First-principles data

According to r²SCAN, CaFe3Al9 (C2/m, No. 12) has a plasma frequency of 3.39 eV, a rms Fermi velocity of 4.44 ×10⁵ m/s, a resistivity times mean free path of 21.3 ×10⁻¹⁶ Ω m², a lowest plasma frequency of 3.13 eV, a highest plasma frequency of 3.87 eV and a resistivity times mean free path along best axis of 16.0 ×10⁻¹⁶ Ω m².

At the r²SCAN level, Pd8Pt2Cu (C2/m, No. 12) shows a plasma frequency of 4.40 eV, a rms Fermi velocity of 2.77 ×10⁵ m/s, a resistivity times mean free path of 9.20 ×10⁻¹⁶ Ω m², a lowest plasma frequency of 4.13 eV, a highest plasma frequency of 4.69 eV and a resistivity times mean free path along best axis of 8.17 ×10⁻¹⁶ Ω m².

According to r²SCAN, Na3Pu3SnS8 (R-3m) has a plasma frequency of 0.79 eV, a rms Fermi velocity of 1.30 ×10⁵ m/s, a resistivity times mean free path of 228 ×10⁻¹⁶ Ω m², a lowest plasma frequency of 0.30 eV, a highest plasma frequency of 0.94 eV and a resistivity times mean free path along best axis of 165 ×10⁻¹⁶ Ω m².

At the r²SCAN level, AgAuZn (Imm2, No. 44) shows a plasma frequency of 8.67 eV, a rms Fermi velocity of 13.6 ×10⁵ m/s, a resistivity times mean free path of 9.09 ×10⁻¹⁶ Ω m², a lowest plasma frequency of 8.20 eV, a highest plasma frequency of 8.95 eV and a resistivity times mean free path along best axis of 8.47 ×10⁻¹⁶ Ω m².

At the r²SCAN level, Pd3Au2Sn8 (Cmmm, No. 65) shows a plasma frequency of 5.51 eV, a rms Fermi velocity of 7.68 ×10⁵ m/s, a resistivity times mean free path of 13.3 ×10⁻¹⁶ Ω m², a lowest plasma frequency of 5.41 eV, a highest plasma frequency of 5.67 eV and a resistivity times mean free path along best axis of 13.0 ×10⁻¹⁶ Ω m².

At the r²SCAN level, Sc2Ni4P3 (P-62m, No. 189) shows a plasma frequency of 1.57 eV, a rms Fermi velocity of 1.72 ×10⁵ m/s, a resistivity times mean free path of 39.5 ×10⁻¹⁶ Ω m², a lowest plasma frequency of 0.76 eV, a highest plasma frequency of 2.49 eV and a resistivity times mean free path along best axis of 17.3 ×10⁻¹⁶ Ω m².

According to r2SCAN+rVV10, TaSe2 (tantalum diselenide) (R-3m, No. 166) has a plasma frequency of 4.39 eV, a rms Fermi velocity of 5.47 ×10⁵ m/s, a resistivity times mean free path of 15.0 ×10⁻¹⁶ Ω m², a lowest plasma frequency of 1.69 eV, a highest plasma frequency of 5.24 eV and a resistivity times mean free path along best axis of 10.8 ×10⁻¹⁶ Ω m². In the lab, TaSe2 (P63/mmc) shows a plasma energy of 0.746 eV (single crystal, along c, polarised reflectivity).

At the r²SCAN level, LaNi2P4 (I4/mmm) shows a plasma frequency of 3.38 eV, a rms Fermi velocity of 5.46 ×10⁵ m/s, a resistivity times mean free path of 24.1 ×10⁻¹⁶ Ω m², a lowest plasma frequency of 2.67 eV, a highest plasma frequency of 3.69 eV and a resistivity times mean free path along best axis of 20.4 ×10⁻¹⁶ Ω m².

At the r²SCAN level, Zr2Ir (I4/mcm, No. 140) shows a plasma frequency of 3.32 eV, a rms Fermi velocity of 2.99 ×10⁵ m/s, a resistivity times mean free path of 15.0 ×10⁻¹⁶ Ω m², a lowest plasma frequency of 3.25 eV, a highest plasma frequency of 3.45 eV and a resistivity times mean free path along best axis of 13.6 ×10⁻¹⁶ Ω m².

At the r²SCAN level, Hf4AlC2P (P-6m2) shows a plasma frequency of 3.96 eV, a rms Fermi velocity of 5.09 ×10⁵ m/s, a resistivity times mean free path of 16.5 ×10⁻¹⁶ Ω m², a lowest plasma frequency of 1.61 eV, a highest plasma frequency of 4.71 eV and a resistivity times mean free path along best axis of 11.7 ×10⁻¹⁶ Ω m².

At the r²SCAN level, Ni6SbTe2 (I4mm, No. 107) shows a plasma frequency of 3.71 eV, a rms Fermi velocity of 3.62 ×10⁵ m/s, a resistivity times mean free path of 13.5 ×10⁻¹⁶ Ω m², a lowest plasma frequency of 1.68 eV, a highest plasma frequency of 4.39 eV and a resistivity times mean free path along best axis of 9.73 ×10⁻¹⁶ Ω m².

According to r²SCAN, TiWMn2 (P4/mmm, No. 123) has a plasma frequency of 4.66 eV, a rms Fermi velocity of 6.90 ×10⁵ m/s, a resistivity times mean free path of 15.8 ×10⁻¹⁶ Ω m², a lowest plasma frequency of 4.62 eV, a highest plasma frequency of 4.73 eV and a resistivity times mean free path along best axis of 15.3 ×10⁻¹⁶ Ω m².

According to r²SCAN, CaCuAu11 (C2/m, No. 12) has a plasma frequency of 5.30 eV, a rms Fermi velocity of 9.07 ×10⁵ m/s, a resistivity times mean free path of 16.8 ×10⁻¹⁶ Ω m², a lowest plasma frequency of 4.78 eV, a highest plasma frequency of 5.74 eV and a resistivity times mean free path along best axis of 14.8 ×10⁻¹⁶ Ω m².

According to r²SCAN, NpPuS3 (Pnma, No. 62) has a plasma frequency of 0.29 eV, a rms Fermi velocity of 1.51 ×10⁵ m/s, a lowest plasma frequency of 0.17 eV, a highest plasma frequency of 0.42 eV, a resistivity times mean free path along best axis of 589 ×10⁻¹⁶ Ω m² and a spin polarisation of current of 100 %.

According to r²SCAN, Ca2MgPt3Ga4 (P-4m2, No. 115) has a plasma frequency of 5.00 eV, a rms Fermi velocity of 6.23 ×10⁵ m/s, a resistivity times mean free path of 12.6 ×10⁻¹⁶ Ω m², a lowest plasma frequency of 3.35 eV, a highest plasma frequency of 5.65 eV and a resistivity times mean free path along best axis of 9.78 ×10⁻¹⁶ Ω m².

According to r²SCAN, Ba2Ag3ZnSn4 (P-4m2, No. 115) has a plasma frequency of 4.50 eV, a rms Fermi velocity of 7.16 ×10⁵ m/s, a resistivity times mean free path of 18.2 ×10⁻¹⁶ Ω m², a lowest plasma frequency of 2.99 eV, a highest plasma frequency of 5.09 eV and a resistivity times mean free path along best axis of 14.4 ×10⁻¹⁶ Ω m².